Computed values

C2H8N2 in P2_1/c, No. 14 by r²SCAN+rVV10 → volume 7 Å³ per atom; vs experiment: volume 6.70 Å³/atom (296 K, diffraction)
La-Ru-Zn compound La3Ru2Zn in P4/mmm, No. 123 by r²SCAN → reflectance (450 nm) 55 %, reflectance (550 nm) 55 %, reflectance (633 nm) 56 %, reflectance (650 nm) 56 %
ordered Rh2As0.5P0.5 in P4/mmm, No. 123 by r²SCAN → field gradient Vzz (P) -0.36 ×10²¹ V/m², field gradient's asymmetry (P) 0.00
Ga2Al2BAs5 in R3m, No. 160, (10-10) in-plane biaxial strain of +0.5% by HSE06 → theoretical band gap 0.8 eV